DFT results

Task: estimate the r²SCAN result for insoluble anhydrite (CaSO4).
Answer: Frohlich coupling (hole) 8.0 and Frohlich coupling (electron) 2.7

Q: What does optB86b-vdW give for tetragonal Nb5Ge3?
A: The theoretical band gap is 0.00 eV.
As measured, Nb5Ge3 (I4/mcm) has a band gap of 0 eV (a metal, no gap).

Q: What does r²SCAN give for the Al7GaLa7PbO24 (11-20) surface (space group R3, rhombohedral) (remark: may be polar)?
A: The surface energy is 1.47 J/m2.

Task: estimate the r²SCAN result for AlGa2Zn9 (space group P4/mmm, tetragonal).
Answer: electrons per atom (filled shells, Zn 3d) 10, band centre from the Fermi level (filled shells, Zn 3d) -7.91 eV, electrons per atom (filled shells, Ga 4s) 1.7, band centre from the Fermi level (filled shells, Ga 4s) -6.55 eV, electrons per atom (filled shells, Ga 4p) 3.3 and band centre from the Fermi level (filled shells, Ga 4p) -4.05 eV

Q: What does LDA give for Ir5Sr (space group P6/mmm, hexagonal)?
A: The lowest optical phonon at the zone centre (negative if imaginary) is 26.34 cm⁻¹.

Q: What does r²SCAN give for Li3Sc3SnGe2 (space group P-62m)?
A: The theoretical band gap is 0.00 eV.

Q: What does r2SCAN+U+rVV10 give for TiCoYI7 (space group P2/c, monoclinic)?
A: The volume is 36.5 Å³/atom.

Task: estimate the PBEsol+DMFT result for a Pt-on-Ni substitution (Pt(Ni)) in δ-Ni2Al3 (on 1 of 12 sublattice sites).
Answer: largest lasting moment of a d shell in the paramagnet 0.030 μB and largest instantaneous moment of a d shell 0.944 μB

Q: What does full matrix elements in PBEsol, on HSE06's bands give for AgMg2InTe4 (space group I-42m) (carriers: holes)?
A: The hole mobility from full matrix elements is 75 cm²/(V s).

Q: What does r2SCAN+rVV10 give for Zn3TeSe2 (space group I-4m2, tetragonal)?
A: The formation energy is -0.71 eV/atom.

Task: estimate the r2SCAN+rVV10 with HSE06 band edges result for fcc Co(111)/cubic K2Se(111) (remark: this method failed a lab check: a barrier's change between two metals on one substrate).
Answer: electron barrier -0.36 eV and hole barrier 3.32 eV

Q: What does r²SCAN give for ThSc2 (space group R-3m)?
A: The states at the Fermi level is 1.34 per eV per atom.

Q: What does r2SCAN+rVV10 give for I4/mmm Hf3Te2(001) on F-43m TiPtGe(100) (remark: this method failed a lab check: work of separation)?
A: The work of separation is 1.10 J/m².

Q: What does r²SCAN give for Zr2PbO2 (space group I4/mmm, tetragonal)?
A: The electrons per atom (filled shells, Pb 6s) is 1.5, the band centre from the Fermi level (filled shells, Pb 6s) is -9.13 eV, the electrons per atom (filled shells, Pb 6p) is 3.1, the band centre from the Fermi level (filled shells, Pb 6p) is -2.38 eV, the electrons per atom (filled shells, Zr 4d) is 2.3 and the band centre from the Fermi level (filled shells, Zr 4d) is -4.31 eV.

Task: estimate the rev-vdW-DF2 result for CrCu2Se4 (space group Ama2, orthorhombic).
Answer: volume 21.3 Å³/atom

Q: What does r²SCAN give for RbLuS2O8 (space group P2/c, monoclinic) (at a temperature of 300 K)?
A: The cubic forces at classical thermal displacements percent of harmonic is 12.

Task: estimate the DD-RSH-CAM result for interstitial H in NbSe2Cl2 (space group P-1).
Answer: transition level above valence band (+1/0) 0.83 eV, transition level below conduction band (+1/0) 1.56 eV, transition level above valence band (0/-1) 1.11 eV and transition level below conduction band (0/-1) 1.28 eV

Q: What does r²SCAN give for Ca5Sr4Ba3 (space group P-1, triclinic)?
A: The plasma frequency is 1.40 eV, the rms Fermi velocity is 2.00 ×10⁵ m/s, the lowest plasma frequency is 1.24 eV and the highest plasma frequency is 1.53 eV.

Task: estimate the r²SCAN result for Ti4AuGeC2 (space group P-6m2).
Answer: formation energy -0.82 eV/atom

Q: What does r²SCAN give for MgSiO3 post-perovskite (space group Cmcm) (at 300 K)?
A: The cubic forces at classical thermal displacements percent of harmonic is 10, the four phonon percent of heat carrying phonons scattering is 11 and the tunnelling percent of conductivity is 4.

Task: estimate the GGA-PBEsol result for AuBa2O2I (space group R-3m, rhombohedral).
Answer: formation energy -2.00 eV/atom

Task: estimate the rVV10 result for neutral interstitial O (O(i)) in Mo3TiS7Te (space group P3m1, trigonal) (pure-element reservoirs, 36-atom supercell).
Answer: formation energy -2.83 eV

Task: estimate the r2SCAN with HSE06 band edges result for B on C's site in ScAl3C3 (space group P63/mmc) (site 4f at 1/3 2/3 0.09, in the growth that favours it most).
Answer: formation energy with Fermi level in mid gap 1.01 eV

Task: estimate the r²SCAN result for MgNaRbP2O7 (space group Cmc2_1, orthorhombic).
Answer: volume 15.4 Å³/atom
In the lab, MgNaRbP2O7 (Pna21) shows a volume of 15.06 Å³/atom (298 K, diffraction).

Q: What does r²SCAN give for Nb6SbTe (space group Pm-3)?
A: The unscreened plasma energy of free electrons is 3.52 eV, the lowest plasmon is 20.57 eV, the sunlight absorbed by an opaque piece is 39 %, the daylight through a 10 nm film is 12 % and the mean interband ε2 from 800 to 2500 nm is 43.

Task: estimate the r²SCAN result for CuMg2 (space group Fddd, orthorhombic).
Answer: formation energy -0.10 eV/atom
When CuMg2 (Fddd) is measured, the formation enthalpy is -6.95 kcal/mol (298 K).

Task: estimate the r2SCAN+rVV10 result for Sr5Bi3N (space group I4/mcm).
Answer: field gradient Vzz (N) -0.70 ×10²¹ V/m², field gradient's asymmetry (N) 0.00, quadrupole coupling size (N) 0.346 MHz and highest NQR line (N) 0.260 MHz

Task: estimate the r²SCAN result for CuCa5O6 (space group C2/m, monoclinic).
Answer: net magnetic moment 0.00 μB/atom

Task: estimate the r2SCAN+rVV10 result for stannite-type Cu2CdGeTe4(001)/SiC(100) [F-43m].
Answer: shortest distance across 2.08 Å and interface dipole -1.32 eV

Task: estimate the r2SCAN+rVV10 with HSE06 band edges result for a Li-on-Mg substitution (Li(Mg)) in ordered MgTe0.25Se0.5S0.25 (space group P-4m2, tetragonal) (2g site at (0, 0.5, 0.15)) (remark: further charges may be stable).
Answer: zero phonon line (electron capture at charge 0) 1.76 eV

Q: What does r2SCAN+rVV10, against HSE06's band edges give for a S-on-Cl substitution (S(Cl)) in HfI2Cl2 (space group P2/c, monoclinic)?
A: The defect's donor level, below the conduction-band bottom is 2.92 eV, the dopant acceptor level above the valence-band top is 0.95 eV and the defect's deepest level, from the nearer band edge is 0.95 eV.

Task: estimate the r²SCAN result for the (10-10) surface of CaZn5 (space group P6/mmm) (ending in half a plane of CaZn over Zn).
Answer: outer atoms move out from slab middle (Zn) -0.14 Å and outer atoms move out from slab middle (Ca) -0.18 Å